Simulation summary

Task: estimate the r2SCAN result for ScMgAgAu [F-43m].
Answer: nearest neighbours (Mg–Ag) 2.89 Å, nearest neighbours (Sc–Ag) 2.89 Å and nearest neighbours (Sc–Au) 2.89 Å

Q: What does r2SCAN+rVV10 with HSE06 band edges give for Fm-3m CoSi2(110) on Pmc21 AlGaN2(100) [wurtzite (11-20)] (remark: this method failed a lab check: a barrier's change between two metals on one substrate)?
A: The electron barrier is 1.39 eV and the hole barrier is 3.00 eV.

Task: estimate the r2SCAN result for α-B6O.
Answer: net magnetic moment 0.0 μB per atom

Task: estimate the r2SCAN+rVV10 with HSE06 band edges result for Sb on Te's site in Al2Te5 [C2/m] (site 2a at 0 0 0).
Answer: unpaired electrons (charge +1) 0.00, unpaired electrons (charge 0) 1 and unpaired electrons (charge -1) 0.00

Task: estimate the r2SCAN result for TaNbMn4 [P-3m1].
Answer: net magnetic moment 0.0 μB per atom

Task: estimate the r2SCAN and r2SCAN+rVV10 result for W3MoS8 [P-6m2].
Answer: refractive indices for light polarised (across c) 3.682 and refractive indices for light polarised (along c) 2.349

Task: estimate the HSE06 result for ThIrSb [F-43m].
Answer: calculated band gap 1.1 eV

Q: What does r2SCAN give for AgCu(SeO4)2 [P-1] (T/K = 300)?
A: The lattice thermal conductivity (a) is 3.0 W/(m K), the lattice thermal conductivity (b) is 2.6 W/(m K) and the lattice thermal conductivity (c) is 2.4 W/(m K).

Q: What does r2SCAN give for Bi9Si6O26 [P1]?
A: The net spin moment (with spin-orbit coupling) is 1.00 μB per formula unit.

Q: What does r2SCAN give for Ca3AgAu2 [Cmmm]?
A: The unscreened plasma energy of free electrons is 6.28 eV, the least unscreened plasma energy over polarisations is 6.17 eV, the lowest plasmon is 10.56 eV, the plasmonic quality −ε1/ε2 at 633 nm is 0.72, the sunlight absorbed by an opaque piece is 31 % and the daylight through a 10 nm film is 48 %.

Task: estimate the r2SCAN+rVV10 result for La2CuSe4 [P2_1/m].
Answer: plasma frequency 3.09 eV, rms Fermi velocity 10.9 ×10⁵ m/s, resistivity times mean free path 55.7 ×10⁻¹⁶ Ω m², lowest plasma frequency 0.08 eV, highest plasma frequency 5.35 eV and resistivity times mean free path along best axis 18.6 ×10⁻¹⁶ Ω m²

Q: What does r2SCAN give for Fe2ZrO4 [I-4] (remark: not an altermagnet)?
A: The spin polarisation of a current along its best direction is 0.00 %, the largest altermagnetic splitting is 0.00 eV and the mean altermagnetic splitting is 0.000 eV.

Q: What does the bands' velocities (r2SCAN, with PBEsol's spin-orbit correction) give for Ta2AlC MAX phase [P6_3/mmc]?
A: The plasma energy in r2SCAN is 4.85 eV.

Task: estimate the r2SCAN result for K2TeOF4 [Cmcm].
Answer: hole mass (along c) 13 m_e, hole mass (along a) 17 m_e and hole mass (along b) 31 m_e

Q: What does r2SCAN + SOC give for holes in InAsS3 [Cmc2_1] (remark: The undoped crystal's own electrons and holes change the coefficient by 10 μV/K or more up to 10¹⁸ per cm³ at 900 K, and the second set's often at heavier doping and lower temperature too. Those values hang on the gap, and on giving electrons and holes the same relaxation time. r2SCAN usually makes a gap too narrow. HSE06 gives these bands a gap of 1.48 eV)?
A: The highest power factor over relaxation time (with a coefficient of at least 100 microvolt per K, 300 K) is 16 ×10¹⁰ W/(m K² s).

Task: estimate the r2SCAN+rVV10 with HSE06 band edges result for a substitutional Co impurity at the Zn site (CoZn) in Cd2ZnTe3 [Cc] (defect formation energy minimized over growth conditions).
Answer: formation energy with Fermi level at valence band top (charge 0) 0.40 eV and formation energy with Fermi level at valence band top (charge -1) 1.84 eV

Q: What does r2SCAN give for TaMo4Si3 [I4/mcm]?
A: The states at the Fermi level per eV per atom of its element (Ta 5d) is 0.56, the states at the Fermi level per eV per atom of its element (Mo 4d) is 0.91 and the states at the Fermi level per eV per atom of its element (Si 3p) is 0.074.

Q: What does r2SCAN give for CsGdMo2O8 [P2/c]?
A: The energy above hull is 0.0 meV/atom, the cohesive energy is 5.85 eV/atom and the density is 5.12 g/cm³.

Q: What does revPBE+D3 give for Cs2Sb [Pnma]?
A: The volume is 48 Å³ per atom.
In experiments on it, the volume is 46.27 Å³/atom (diffraction).

Task: estimate the r2SCAN result for the 119Sn Mössbauer spectrum of PbSnF6 [R-3].
Answer: isomer shift against CaSnO3 or SnO2 (Sn) -0.28 mm/s, quadrupole splitting (Sn) 0.12 mm/s, field gradient Vzz (Sn) -1.47 ×10²¹ V/m² and field gradient's asymmetry (Sn) 0.00

Q: What does r2SCAN give for YScNi2Al [Imm2]?
A: The mean Bader basin volume (Y) is 15.5 Å³, the mean Bader basin volume (Sc) is 12.2 Å³, the mean Bader basin volume (Ni) is 21.8 Å³ and the mean Bader basin volume (Al) is 15.6 Å³.

Task: estimate the r2SCAN with HSE06 band edges result for a H interstitial defect (H_i) in chalcopyrite CuAlS2 (defect formation energy minimized over growth conditions) (remark: further charges may be stable).
Answer: formation energy with Fermi level in mid gap 1.86 eV

Task: estimate the r2SCAN+U+rVV10 result for Rb3NaV2Cl9 [C2/m].
Answer: nearest neighbours (V–Cl) 2.37 Å, nearest neighbours (Na–Cl) 2.65 Å and nearest neighbours (Rb–Cl) 3.50 Å

Task: estimate the r2SCAN result for CaAu2Cd5 [Immm].
Answer: formation energy -0.3 eV per atom

Task: estimate the HSE06 result for CaHf2WO8 [Cmmm].
Answer: calculated band gap 3.9 eV

Q: What does r2SCAN give for Hf8Ni21 [P-1]?
A: The states at the Fermi level is 0.64 per eV per atom.

Q: What does r2SCAN+rVV10 give for C28H28Cu2I2N6S2 [P-1]?
A: The hole mass (along a) is 13 m_e.

Q: What does r2SCAN give for La4YAu5 [P4/mmm]?
A: The colour CIELAB (L*) is 83, the colour CIELAB (a*) is -12, the colour CIELAB (b*) is 16 and the colour CIELAB (C*) is 20.

Q: What does r2SCAN+rVV10 give for OsSbTe [P21/c]?
A: The formation energy is -0.1 eV per atom.

Q: What does SevenNet-0 (machine-learned potential) give for Sr2BiI [P4/mmm] (P2/m site ordering, fraction of unlike pairs = 67%)?
A: The energy relative to the R-3m order is 28.47 meV/atom.

Task: estimate the r2SCAN result for Fe5Co3 [Pmmm].
Answer: interband ε2 (3 eV) 19 and interband ε2 (5 eV) 5.1

Task: estimate the r2SCAN shifted to the HSE06 gap result for ZnAl2Se3S [P1].
Answer: refractive index at 589 nm (at 38° from c) 2.43, refractive index at 589 nm (at 57° from c) 2.44 and refractive index at 589 nm (at 46° from b) 2.44